DFT results

Task: estimate the a hybrid's calculation of manganese's light (HSE06 ΔSCF on r2SCAN+U's structure, scaled to measurement) result for Ba2MgB6O12 (R-3).
Answer: energy of Mn²⁺'s emission 2.03 eV

Task: estimate the r2SCAN result for Na2ZnSiO4 (sodium zinc orthosilicate) (Pc, monoclinic).
Answer: electron effective mass 0.44 m_e